{"compound": "TaSb3O8", "space_group": "P1", "method": "HSE06 hybrid DFT", "calculated smallest direct gap [eV]": 3.27, "calculated electronic band gap Eg with SOC included [eV]": 3.26, "calculated lowest direct energy gap with spin–orbit effects [eV]": 3.26}
{"compound": "Ti(SO3)2", "space_group": "Pa-3", "system": "NM calculation", "method": "HSE06 hybrid DFT", "calculated smallest direct gap [eV]": 3.30, "ρ [g/cm3]": 2.79}
{"compound": "barium vanadium oxide (BaV10O15)", "space_group": "Cmce", "method": "r²SCAN+U", "calculated smallest direct gap [eV]": 0.89}
{"compound": "C10H6Cd2O10", "space_group": "C2/c", "method": "HSE06 hybrid DFT", "calculated smallest direct gap [eV]": 4.04, "calculated electronic band gap Eg with SOC included [eV]": 4.02}
{"compound": "lithium niobium oxide (Li3NbO4)", "space_group": "Pmn2_1", "method": "HSE06 hybrid DFT", "calculated smallest direct gap [eV]": 7.12}
{"compound": "lanthanum titanium oxide (La2Ti2O7)", "space_group": "Cmc2_1", "expt.": "La2Ti2O7 (P21): optical gap = 4.05 eV (from a Tauc plot, at an unstated temperature, by diffuse reflectance, on a powder)", "method": "r2SCAN meta-GGA", "calculated smallest direct gap [eV]": 3.42}
{"compound": "thallium copper tin sulfide (Tl2Cu2SnS4)", "space_group": "Ibam", "method": "r²SCAN0", "calculated smallest direct gap [eV]": 2.63}
{"compound": "erbium bismuth oxide (ErBiO4)", "space_group": "C2/c", "method": "HSE06 hybrid DFT", "remark": "4f levels left out", "calculated smallest direct gap [eV]": 2.25, "calculated electronic band gap Eg with SOC included [eV]": 2.18, "calculated lowest direct energy gap with spin–orbit effects [eV]": 2.27}
{"compound": "thallium copper protactinium telluride (TlCuPaTe3)", "space_group": "Cmcm", "method": "HSE06 hybrid DFT", "calculated smallest direct gap [eV]": 1.80}
{"compound": "Be15SiB2C6", "space_group": "P-4m2", "method": "HSE06 hybrid DFT", "calculated smallest direct gap [eV]": 1.17}
{"compound": "Pa6NCl15", "space_group": "Im-3m", "method": "HSE06 hybrid DFT", "calculated smallest direct gap [eV]": 1.12}
{"compound": "Li2YAtO6", "space_group": "R-3", "method": "r2SCAN meta-GGA", "calculated smallest direct gap [eV]": 2.10, "calculated electronic band gap Eg with SOC included [eV]": 1.94, "calculated lowest direct energy gap with spin–orbit effects [eV]": 2.15}